Calculated properties

Calculations on Ga₂Te₅ (Cmc2₁, orthorhombic) with r2SCAN+D3(BJ) yield a density ρ of 5.689 g cm⁻³, a ⟨dNN⟩ of 2.664 Å, a lattice parameter along the a axis of 4.167 Å, a unit cell dimension b of 16.09 Å, a c of 13.54 Å and an average nearest-neighbor distance around Ga (CN = 4) of 2.655 Å. In the lab, Ga2Te5 (tetragonal, I4/m) shows a density of 5.85 g/cm³. With DFT-r2SCAN, we obtain for GaMg₄Ba₂Si₃ (P-4m2, tetragonal) a density ρ of 3.55 g cm⁻³. With r2SCAN+rVV10, we obtain for amorphous Sn₀.₃₈Zn₀.₃₅Ge₀.₂₇O₁.₆₅ (remark: a learned potential made the glass) a density ρ of 5.674 g cm⁻³, an E of 98.7 GPa, an average cation CN of 4.97, a mean bond length of 1.979 Å and an energy of formation of -1.70 eV atom⁻¹. With DFT-r2SCAN, we obtain for UNi2Sn2 (I4/mmm) a density ρ of 9.93 g cm⁻³, an energy relative to competing phases of 69 meV per atom, a cohesion energy of 4.50 eV atom⁻¹ and a density of states at the Fermi energy of 0.50 per eV per atom. With DFT-r2SCAN, we obtain for Hf₂S (P6₃/mmc, hexagonal) (no spin) a density ρ of 11.11 g cm⁻³, a cohesion energy of 6.40 eV atom⁻¹ and a density of states at the Fermi energy of 0.37 per eV per atom. As measured, Hf2S (P63/mmc) has a density of 11 g/cm³ (x-ray). With DFT-r2SCAN, we obtain for Cu₃Co (P-6m2, hexagonal) a density ρ of 9.14 g cm⁻³, an energy relative to competing phases of 79 meV per atom, a cohesion energy of 4.02 eV atom⁻¹ and a density of states at the Fermi energy of 0.52 per eV per atom. Calculations on Sr2ZnO2Cl2 (I4/mmm) with DFT-r2SCAN yield a density ρ of 4.517 g cm⁻³, a ⟨dNN⟩ of 2.408 Å, a lattice parameter along the a axis of 4.062 Å, a c of 15.30 Å and an average of the 4 shortest interatomic distances from the Zn site of 2.031 Å. In the lab, Sr2ZnO2Cl2 (I4/mmm) shows a = 4.07, c = 15.201 Å (powder, 295 K, X-ray diffraction). Calculations on amorphous In₀.₇₃Sn₀.₂₇Ox with r2SCAN+rVV10 (remark: a learned potential made the glass) yield a density ρ of 6.831 g cm⁻³, an E of 112.327 GPa, an average cation CN of 5.783, a mean bond length of 2.138 Å and an energy of formation of -1.775 eV atom⁻¹. Calculations on amorphous Si₀.₆₂Al₀.₂₈Mg₀.₁O₁.₇₆ with r2SCAN+rVV10 (remark: a learned potential made the glass) yield a density ρ of 2.533 g cm⁻³, an E of 83.045 GPa, an average cation CN of 4.181, a mean bond length of 1.723 Å and an energy of formation of -3.003 eV atom⁻¹. With r2SCAN+rVV10, we obtain for amorphous Al82Zr18 oxide (remark: a learned potential made the glass) a density ρ of 3.770 g cm⁻³, an E of 166.365 GPa, an average cation CN of 5.000, a mean bond length of 1.892 Å and an energy of formation of -3.310 eV atom⁻¹. Calculations on B2 GaRh with revTPSS yield a density ρ of 10.68 g cm⁻³ and a density of states at the Fermi energy of 0.30 per eV per atom. Calculations on HgNbTi₂B₄ (P-6m2, hexagonal) with DFT-r2SCAN yield a density ρ of 7.87 g cm⁻³, an energy relative to competing phases of 84 meV per atom, a cohesion energy of 5.89 eV atom⁻¹ and a density of states at the Fermi energy of 0.33 per eV per atom. Calculations on amorphous Si39Te61 with r2SCAN+rVV10 (remark: a learned potential made the glass) yield a density ρ of 4.296 g cm⁻³, an E of 21.602 GPa, a mean coordination number (MCN) of 2.790, a mean bond length of 2.519 Å and an energy of formation of 0.027 eV atom⁻¹. With r2SCAN+rVV10, we obtain for amorphous Sb₀.₁₆S₀.₈₄ (remark: a learned potential made the glass) a density ρ of 2.833 g cm⁻³, an E of 13.1 GPa and a mean bond length of 2.261 Å. With r2SCAN+rVV10, we obtain for amorphous Al₀.₈Y₀.₂O₁.₅ (remark: a learned potential made the glass) a density ρ of 3.600 g cm⁻³, an E of 127.582 GPa, an average cation CN of 4.846, a mean bond length of 1.942 Å and an energy of formation of -3.350 eV atom⁻¹. Calculations on amorphous Hf₀.₅₆Al₀.₃₅La₀.₀₉O₁.₇₈ with r2SCAN+rVV10 (remark: a learned potential made the glass) yield a density ρ of 7.291 g cm⁻³, an E of 136.314 GPa, an average cation CN of 5.826, a mean bond length of 2.069 Å and an energy of formation of -3.578 eV atom⁻¹.